Calculated properties

DFT (PBEsol) predicts that orthorhombic InCuHfSe3 in Cmcm, No. 63 has a V/N of 22 Å3/atom. DFT (PBEsol) gives a (110) slab of Y3ScIn4 (roughly 10 Å in thickness, outermost In sites occupied by Al) a calculated E_gap of 0.0 eV. r2SCAN meta-GGA gives orthorhombic IrZnIn in Imma, No. 74 a Fermi-level density of states g(EF) in the presence of SOC of 0.30 per eV per atom. r2SCAN+rVV10 predicts that cubic La3CSb in Pm-3m, No. 221 has a λ_dip (reflectance) of 620 nm and a minimum reflectance of the dip of 23 %. DD-RSH-CAM predicts that a substitutional Al impurity at the Zn site (AlZn) in monoclinic CdZn2Te3 in Cc, No. 9 (crystallographic site 4a located at 0.0, 0.42, 0.0) (remark: further charges may be stable) has an ε(-/+) − Ev of 2.40 eV and an Ec − ε(-/+) of 0.05 eV. r2SCAN meta-GGA gives monoclinic Ge3Si6C in Cm, No. 8 (under uniaxial strain of +1.5% in the [001] direction) a lowest q = 0 optical phonon frequency ν_opt (minus sign if imaginary) of 104.8 cm^-1. r2SCAN with HSE06 band edges gives a vacancy on the O sublattice (VO) in monoclinic KAu(IO3)4 in C2, No. 5 (4c site at fractional coordinates (0.03, 0.43, 0.2), chemical potentials from the compound's predicted decomposition products) (remark: further charges may be stable) a formation energy with the Fermi level at midgap of 1.33 eV. r2SCAN+rVV10 gives tetragonal TaI2Br5 in I4mm, No. 107 a calculated E_gap of 0.0 eV. r2SCAN meta-GGA gives tetragonal Hf2Zr3Zn in P4/mmm, No. 123 a G of 41.7 GPa, an elastic modulus (E) of 110 GPa, a Poisson's coefficient ν of 0.32, a crystallographic density Dx of 8.95 g cm⁻³, a modulus of hydrostatic compression of 99.5 GPa and a universal anisotropic index of 1.6. r2SCAN meta-GGA gives orthorhombic CaCr6Ge6 in Amm2, No. 38 a total magnetic moment per atom of 0.0 μB per atom. r2SCAN with HSE06 band edges predicts that a substitutional N impurity at the O site (NO) in H-type La2Si2O7 (lattice site 2i, frac. coords [0.3, 0.9, 0.98]) has an ε(2+/3+) − Ev of 1.19 eV, an Ec − ε(2+/3+) of 5.65 eV, an ε(-/0) − Ev of 2.18 eV and an Ec − ε(-/0) of 4.66 eV. MACE-MPA-0 (machine-learned potential) gives In3B3AlAs7 in R3m a bulk modulus B of 65 GPa. r2SCAN meta-GGA predicts that cubic LaSc3Fe in Pm-3m, No. 221 has a total magnetic moment per atom of 0.0 μB per atom. r2SCAN+rVV10 predicts that Ba2ZnBiP in P21/m has a stiffness matrix element C44 of 26.1 GPa, a stiffness matrix element C55 of 12.7 GPa, a stiffness matrix element C66 of 16.8 GPa, a stiffness matrix element C15 of 3.8 GPa, a stiffness matrix element C25 of -1.9 GPa and a stiffness matrix element C35 of 2.9 GPa. r2SCAN meta-GGA gives monoclinic CaTeO3 in P21, No. 4 a stiffness matrix element C44 of 22.7 GPa, a stiffness matrix element C55 of 18.6 GPa, a stiffness matrix element C66 of 16.0 GPa, a stiffness matrix element C15 of -3.9 GPa, a stiffness matrix element C25 of 5.4 GPa and a stiffness matrix element C35 of -9.9 GPa. r2SCAN+rVV10 gives NbOBr2Cl in C2 a distance to the convex hull of 1 meV atom⁻¹, a cohesive energy per atom of 4.48 eV atom⁻¹ and a crystallographic density Dx of 4.05 g cm⁻³. r2SCAN meta-GGA predicts that TiMn2Ga3 in Cmmm (remark: metallic, and in good metals electrons carry most of the heat) has a Pugh ratio (K/G) of 1.47, a longitudinal sound velocity vL of 5.26 km/s, a shear wave velocity of 3.14 km/s, a mean sound velocity vm of 3.48 km/s, a Debye temp. of 422 K and a minimum lattice thermal conductivity κ_min of 1.1 W/(m·K). SCAN+rVV10 gives In3Al5PAs7 in Pm a hole effective mass (harmonic mean over directions) of 0.220 m_0 and a median optical excitation energy of 4.455 eV. DFT-LDA gives zinc-blende HgSe (under uniaxial strain of -1% in the [111] direction) (remark: without LO-TO splitting) an ω_max(Γ) of 138 cm^-1. Experimentally, unstrained HgSe (F-43m) has a highest zone-centre phonon of 133 cm⁻¹ (90 K, Raman scattering). DFT (PBEsol) gives monoclinic Mg2Cd2HgSeTe4 in Cm, No. 8 a hole effective mass (harmonic mean over directions) of 0.199 m_0, a highest zone-center phonon frequency of the computed cell of 277.1 cm^-1 and a mixing enthalpy with respect to Imm2 Cd4HgSeTe4 and Imm2 Mg4HgSeTe4 of 2.162 meV atom⁻¹. r2SCAN+U gives monoclinic Y2CoCrO6 in P21/c, No. 14 a minimum cobalt–oxygen bond distance d_min of 1.92 Å, a minimum chromium–oxygen bond distance d_min of 1.97 Å and a minimum yttrium–oxygen bond distance d_min of 2.23 Å. HSE06 hybrid DFT predicts that a (110) slab of cubic SrLa2O4 in Fd-3m, No. 227 (terminated by a half layer of La, with O beneath, from the bulk band edges) has a surface ionisation energy of 4.8 eV. r2SCAN + SOC gives holes in rhombohedral SiP in R-3m, No. 166 (remark: The undoped crystal's own electrons and holes change the coefficient by 10 μV/K or more up to 10¹⁸ per cm³ at 600 K and up to 10¹⁹ at 900 K, and the second set's often at heavier doping and lower temperature too. Those values hang on the gap, and on giving electrons and holes the same relaxation time. r2SCAN usually makes a gap too narrow. HSE06 gives these bands a gap of 1.09 eV) a highest power factor normalised by the relaxation time at 300 K of 5.6 ×10¹⁰ W/(m K² s), a highest power factor normalised by the relaxation time at 600 K of 14 ×10¹⁰ W/(m K² s) and a highest power factor normalised by the relaxation time at 900 K of 23 ×10¹⁰ W/(m K² s). r2SCAN meta-GGA predicts that VMnC in P21212 has a V/N of 10 Å3/atom. r2SCAN meta-GGA gives a dilute Sn impurity in hexagonal ZrCoGa in P-62m, No. 189 (remark: it replaces Ga; with a chemical potential of -0.96 eV for the replaced atom) a solution energy relative to the elemental solute of -0.66 eV. r2SCAN meta-GGA predicts that ZrCuIn in P63mc has a mean Bader atomic volume of zirconium of 16.1 Å^3, a mean Bader atomic volume of copper of 17.8 Å^3 and a mean Bader atomic volume of indium of 23.1 Å^3. r2SCAN with HSE06 band edges predicts that B vacancy in zinc-blende BP in F-43m (remark: further charges may be stable) has an ε(0/+) − Ev of 0.44 eV, an Ec − ε(0/+) of 1.52 eV, an ε(-/0) − Ev of 1.03 eV, an Ec − ε(-/0) of 0.94 eV, an ε(2-/-) − Ev of 1.81 eV and an Ec − ε(2-/-) of 0.15 eV. r2SCAN+rVV10 gives monoclinic La4PtPSe2 in P2/m, No. 10 a stiffness matrix element C46 of 10.5 GPa. G₀W₀@r2SCAN predicts that Bi2MgO4 in C2/m has a bandgap calculated with G0W0 of 3.52 eV. r2SCAN+rVV10 predicts that orthorhombic Rb2LiInP2 in Ibam, No. 72 has an occupied P 3p band centre relative to the VBM of -1.48 eV. r2SCAN+rVV10 predicts that tetragonal TlCuMgCdS4 in I-4, No. 82 has a V/N of 23 Å3/atom. r2SCAN meta-GGA predicts that glassy 72.4SiO2-19.5ZrO2-8.1Al2O3 (mol%) (remark: a learned potential made the glass) has a static dielectric constant of 5.837.